Computed values

rhombohedral Be4HfC3 (space group R-3m, no. 166) / r²SCAN+rVV10 / shear modulus: 222 GPa / Young modulus: 499 GPa
orthorhombic Li2Cl2O6 (space group Pmn21, no. 31) / G0W0@r²SCAN / computed difference between the direct and fundamental G0W0 band gaps without excitonic effects: 0.16 eV
monoclinic Hf6C5 (space group C2/m, no. 12) / PET-OMAD-S (machine-learned potential) / min. optical phonon freq. at Γ (imag. as negative): 134.3 1/cm
monoclinic MoSi2O9As (space group P21/c, no. 14) / r²SCAN+U / magnetization M: 0.00 μB/atom
hexagonal Au2Ba (space group P6/mmm, no. 191), -0.5% biaxial strain parallel to (10-10) / PBEsol / resistivity ρ at 300 K: 19.0 μΩ-cm
FeBr2, 2D sheet, bilayer, parallel stacking, Br above subsurface Br / rev-vdW-DF2 / N(E) within ~0.2 eV of EF: 0.939 states/eV per atom / spin polarization P close to the Fermi level: -100 % / maximum atom-resolved spin moment: 3.452 Bohr magnetons
tetragonal Pb3BaBr4F4 (space group P4mm, no. 99) / r²SCAN+rVV10 / bulk modulus K: 50 GPa
rhombohedral SrHfB2O6 (space group R-3c, no. 167) / r2SCAN / mass per unit volume: 5.23 g/cm3 / energy above the convex hull of competing phases: -12 meV per atom / E_coh: 6.96 eV/atom
MgZnO2 (space group R-3m), +3% biaxial strain in the (0001) plane / PET-MAD-S 1.6 (machine-learned potential) / E_strain: 18.63 meV per atom / mean in-plane stress σ∥ (positive = tensile): 10.06 GPa
Pb2ZrS4 (space group I4/mmm) / r²SCAN+rVV10 / magnetization M: 0.00 μB/atom
rock salt AgCl (space group Fm-3m, no. 225), 2 GPa / PBE+D3(BJ) / atomic volume: 20.4 A^3/atom [measured: AgCl (Fm-3m) at ambient pressure: volume = 21.33 Å³/atom (diffraction)]
tetragonal Pd4RbGe3 (space group P4/mmm, no. 123) / a learned potential, which relaxed it where DFT didn't / MLIP-relaxed volume: 19.97 A^3/atom / ΔEf (MLIP-only relaxation): -0.338 eV/atom / energy above the hull after geometry optimization with a machine-learning force field alone: 178 meV per atom
hexagonal Cu2AgSb (space group P-6m2, no. 187) / vdW-DF-cx / ΔEf: 0.28 eV/atom
LiOsO2(OH)2 (space group Fdd2) / r2SCAN / mass per unit volume: 6.66 g/cm3 / energy above the convex hull of competing phases: 4 meV per atom / E_coh: 4.55 eV/atom
In2ScN3 (space group P-3m1) / PBEsol / C13: 99.69 GPa / C33: 356.1 GPa / C44: 91.51 GPa / Poisson's ratio (Voigt–Reuss–Hill average): 0.258 / polycrystalline longitudinal sound velocity: 6.806 km s⁻¹ / speed of sound (shear waves, polycrystal): 3.888 km s⁻¹
monoclinic MgSiO3 (space group C2/m, no. 12) / PBE / average distance from Si to its 6 nearest neighbors: 1.840 Å
orthorhombic SnCdSr (space group Pnma, no. 62) / r²SCAN, for the best-conducting or the mean polarisation / energy of the first plasmon for the polarisation of highest conductivity or averaged over polarisations: 10.70 eV
Ag3P2O7 (space group Cmm2) / r2SCAN / ΔEf: -1.45 eV/atom
orthorhombic CuRh (space group Pmma, no. 51) / MACE-MPA-0 (machine-learned potential) / min. optical phonon freq. at Γ (imag. as negative): 98.04 1/cm
Ba2TiSnO6 (space group Fm-3m) / r²SCAN+rVV10 / electron effective mass for density of states calculations: 9.57 m_e / smallest principal value of the conduction-band effective mass tensor: 3.58 m_e / m*e along the heaviest axis: 3.58 m_e / vertical energy gap from the conduction band edge to the next band up: 0.08 eV / density of states effective mass of holes mdh: 6.45 m_e / hole effective mass in the lightest direction: 1.90 m_e
orthorhombic Sn2Pd (space group Cmce, no. 64) / r²SCAN, from the optical spectrum / ωp,intra: 5.26 eV
tetragonal Ca3BN3 (space group P4/mmm, no. 123) / HSE06 / computed minimum direct band gap: 1.34 eV
rhombohedral AlGeS (space group R-3m, no. 166) / r²SCAN+D4 / magnetization M: 0.00 μB/atom
rhombohedral Fe4LaSi3O12 (space group R-3, no. 148) / r²SCAN+U / maximum local magnetic moment: 3.99 Bohr magnetons / saturation magnetization: 0.43 T / min(E_non-FM) − EFM: -4 meV per magnetic atom
rhombohedral ZrIBr (space group R3m, no. 160) / r²SCAN+rVV10 / mass per unit volume: 5.92 g/cm3 / energy above the convex hull of competing phases: 38 meV per atom / E_coh: 4.22 eV/atom
LiBO2 (space group Cmc21) / HSE06 / magnetization M: 0.00 μB/atom
NaAuO2 (space group Pmmm) / r2SCAN / ΔEf: -0.83 eV/atom
GaB3P4 (space group P-43m) / r²SCAN+D3(BJ) / hole effective mass (harmonic mean over directions): 0.241 m_e / E_mix (ref. BP and GaP, both F-43m): 236.5 meV per atom
hexagonal Ag2TaTi (space group P-6m2, no. 187) / EAM (force field) / C11: 145.7 GPa / C12: 155.0 GPa / C13: 69.01 GPa / C33: 198.4 GPa / C44: 16.28 GPa
half-Heusler ZnLiP, 12 GPa / GW (G0W0@PBE) / computed Eg (direct): 3.147 eV
orthorhombic Fe5O8H2 (space group Imm2, no. 44) / r2SCAN / mass per unit volume: 4.56 g/cm3 / energy above the convex hull of competing phases: 73 meV per atom / E_coh: 4.85 eV/atom / D(EF): 0.09 per eV per atom
hexagonal AlWZrC (space group P63mc, no. 186), lattice fixed to that of NbWAlC / PBEsol / mean nearest-neighbour distance: 2.278 Å / avg. NN distance at the Zr site (3 neighbors): 2.211 Å